Computed values

With PBE, we obtain for tetragonal germanium dioxide (at 8 GPa) a volume per atom of 9.4 Å³/atom. Experiment gives GeO2 (P42/mnm) at ambient pressure a volume of 9.20 Å³/atom (diffraction).

Calculations on Lu4Pt7As6 in Im-3m with r2SCAN yield a heat of formation of -0.85 eV per atom.

With PBEsol, we obtain for TaWVRu in F-43m a density ρ of 14.49 g/cc, an average distance from each atom to its closest neighbor of 2.679 angstrom, an a-axis lattice constant of 6.187 angstrom and an average nearest-neighbor distance at the 8-coordinate V site of 2.679 angstrom.

Calculations on a neutral sodium vacancy (VNa) in Na6MnCl8 in Fm-3m (30-atom cell, from the pure elements) with PBEsol yield an E_form of 3.17 eV.

With r2SCAN+D4, we obtain for CICl3 in R3m a heat of formation of -0.06 eV per atom.

With PBEsol, we obtain for Li3In2 in R-3m a compression modulus of 34 GPa.

Calculations on In2TeBr in R-3m with r2SCAN yield a transparency bandwidth above the lowest plasmon energy of 0.43 eV, a spectral width of the hyperbolic region of 0.00 eV, a chroma in the L*a*b* color space of 10, a CIELAB lightness of 65, an a* (+ red, − green) of -6 and a b* value of -8.

With r2SCAN, we obtain for U2Ru3Ga in R-3m a heat of formation of -0.39 eV per atom.